Simulation summary

When the 99Ru Mössbauer spectrum of V₄Ru₅In (#123) is calculated with r2SCAN meta-GGA, the ⟨δ⟩ relative to Ru metal is -0.05 mm/s. We ran r2SCAN meta-GGA on Hf4VIr3 (I4/mmm) and found that its cell volume per atom is 17.3 Å³/atom. When the (100) surface of LaFeGe3 (I4mm) (8.6 Å film) is calculated with r2SCAN meta-GGA, the D(E) averaged from about 0.2 eV below to about 0.2 eV above EF is 0.419 states/eV per atom, the degree of spin polarisation around EF is -46.37 % and the largest single-site spin moment (m_max) is 2.554 Bohr magnetons. When a random alloy of BaAl2Ge1.5Si0.5 (I4/mmm) is calculated with r2SCAN meta-GGA, the formation energy is -0.45 eV per atom. We ran r2SCAN meta-GGA on SrCa₂WN₄ (#31) and found that its energy spacing of the two uppermost valence bands is 0.00 eV. We ran r2SCAN meta-GGA on Ru7B3 (P63mc) and found that its spectral extent of optical hyperbolicity is 0.00 eV and its mean imaginary dielectric constant ε₂ due to interband transitions at wavelengths of 800 to 2500 nm is 88. When K₃YV₂O₈ (#164) is calculated with HSE06 hybrid DFT, the density is 3.129 g/cc, the mean nearest-neighbor separation is 1.951 Å, the unit cell dimension a is 5.930 Å, the c-axis lattice parameter is 7.598 Å and the mean bond length between the Y site and its 6 nearest neighbours is 2.247 Å. Measurements on it find a = 5.889, c = 7.63 Å (293 K, diffraction). When P-3m1 BaMg2P2(0001) on P63/mmc BaAgSb(0001) is calculated with r2SCAN+rVV10 with HSE06 band edges, the barrier height for holes going from BaMg₂P₂ to BaAgSb is -1.74 eV and the barrier height for electrons going from BaAgSb to BaMg₂P₂ is -0.34 eV. When VNICl₃ (#2) (300 K) is calculated with r2SCAN+U+rVV10, the phonon thermal conductivity (κph) is 1.2 W/(m·K), the monoisotopic lattice thermal conductivity is 1.2 W/(m·K), the lattice thermal conductivity at a grain size of 100 nm is 1.0 W/(m·K), the lattice thermal diffusivity is 0.87 mm²/s, the constant-volume heat capacity is 1.39 MJ/(m³ K) and the heat-capacity-weighted relative anharmonic linewidth (% of phonon frequency) is 2.5. We ran SCAN+rVV10 on Ti₆PdPt (#200) and found that its D(E) averaged from about 0.4 eV below to about 0.4 eV above EF is 1.179 states/eV per atom and its ΔE_mix vs. Pm3̄n Ti₃Pt and Pm3̄n Ti₃Pd is 2.196 meV/atom. We ran r2SCAN meta-GGA on Sc₂TiAl₃ (#194) and found that its nearest-neighbour spacing d(Al–Al) is 2.67 Å, its closest Ti–Al contact distance is 2.71 Å and its closest Sc–Al contact distance is 3.03 Å. When CaPb₂O₂Br₂ (#12) is calculated with r2SCAN+rVV10, the E_above_hull is 0.0 meV/atom, the cohesive energy is 4.25 eV per atom, the density is 6.45 g/cc and the SOC-corrected formation energy is -1.730 eV per atom. We ran r2SCAN+rVV10 on Al(110) on LaCuOS(102), coincidence cell 3 and found that its shortest distance across the interface is 1.78 Å and its interface dipole potential step ΔV is 1.10 eV. We ran r2SCAN meta-GGA on Sc₅Rh₂ (#15) and found that its formation energy is -0.62 eV per atom. We ran HSE06 hybrid DFT on Ti4RhPd (P4/mmm) (-1% biaxial strain in the (001) plane) and found that its lowest optical phonon frequency at Γ (imaginary shown as negative) is 96.70 cm⁻¹. When amorphous In₂₇.₁Zn₈.₃W₃.₉O₆₀.₇ is calculated with r2SCAN+rVV10 (remark: a learned potential made the glass), the density is 6.691 g/cc, the elastic modulus is 88.800 GPa, the mean cation coordination number is 5.311, the average bond length is 2.099 Å and the per-atom formation energy is -1.805 eV per atom. We ran EAM (force field) on Ti₈Mo₂NiPt (#139) (biaxial ε∥ = -0.75%, (100) plane) and found that its lowest optical phonon frequency at Γ (imaginary shown as negative) is 57.33 cm⁻¹. We ran HSE06 hybrid DFT on YHfTaO₆ (#19) and found that its computed bandgap energy is 5.84 eV. When PuIn₅ (#65) is calculated with r2SCAN meta-GGA, the ωp,mid/ωp,max (principal values) is 0.98, the solar absorptance of a flat surface is 26 %, the T_vis (daylight, 200 nm thick film) is 0.00 %, the plasmonic figure of merit −ε′/ε″ at 555 nm is 0.75, the reflectance R at λ = 555 nm is 74 % and the reflectivity difference ΔR between polarisations at λ = 555 nm is 1 points. When Ti₃Tc (#71) is calculated with r2SCAN meta-GGA, the cell volume per atom is 16.1 Å³/atom. We ran r2SCAN meta-GGA on TaPd14Cu (P4/mmm) and found that its imaginary part of the dielectric constant due to interband transitions at 0.5 eV is 93, its imaginary part of the dielectric constant due to interband transitions at 0.75 eV is 77, its imaginary part of the dielectric constant due to interband transitions at 1 eV is 57, its imaginary part of the dielectric constant due to interband transitions at 1.25 eV is 46, its imaginary part of the dielectric constant due to interband transitions at 1.5 eV is 32 and its imaginary part of the dielectric constant due to interband transitions at 2 eV is 22. We ran r2SCAN meta-GGA on Sr₄Pd₂Pt (#166) and found that its net μ_spin (SOC) is 0.35 μB per formula unit. When substitutional zirconium on the tantalum site (Zr_Ta) in Ca₂LaTaO₆ (#148) (1 of 7 replaced) is calculated with r2SCAN meta-GGA, the unit cell dimension a is 5.935 Å, the c-axis lattice parameter is 14.32 Å, the average distance from the impurity site to the 6 nearest atoms is 2.101 Å and the relative variation of the volume per atom is 0.781 %. We ran PBEsol + spin-orbit coupling on Ni₃In₂Sn (#191) and found that its ħω_max is 34 meV.